compound  space group  functional  remark  result  measured
rhombohedral KNO<sub>3</sub>  R3m, No. 160  r2SCAN  -  average volume per atom 15.4 Å³ per atom  volume = 15.92 Å³/atom (diffraction)
tetragonal Li<sub>2</sub>SiN<sub>2</sub>  I-42d, No. 122  r2SCAN  without LO-TO splitting  highest optical phonon frequency at Γ 892 cm⁻¹  -
orthorhombic Li<sub>3</sub>FeO<sub>4</sub>  Cmmm, No. 65  r2SCAN+U  -  total magnetic moment per atom 0.00 Bohr magnetons per atom  -
hexagonal Pb<sub>7</sub>O(BO<sub>3</sub>)(CO<sub>3</sub>)<sub>3</sub>(OH)<sub>3</sub>  P6<sub>3</sub>mc, No. 186  r2SCAN+rVV10  -  theoretical band gap 3.74 eV  -